Computed values

Crystal	Symmetry	Functional	Direction-averaged CLTE at 300 K [10⁻⁶/K]	Grüneisen γ(300 K)	Constant-pressure heat capacity at 300 K [J/(mol K)]	Entropy at 298.15 K [J/(mol K)]	lab value
B1 sodium bromide (NaBr)	-	PET-OMAD-S (machine-learned potential)	40.60	1.655	51.54	86.74	linear thermal expansion coefficient 41.9 10⁻⁶/K (NaCl structure, 300 K, dilatometer), Grüneisen parameter 1.56 (298.15 K, thermodynamic), heat capacity 51.4 J/(mol K) (298 K), standard entropy 86.82 J/(mol K) (B1, 298 K)
Rh3AlBe2	P-3m1	PBEsol	8.532	1.810	130.26	136.80	-
GaBAs2	P-4m2	PET-OMAD-S (machine-learned potential)	5.877	0.830	84.72	101.20	-
ScYB4	Pmmm	PBEsol	5.938	1.244	104.22	79.92	-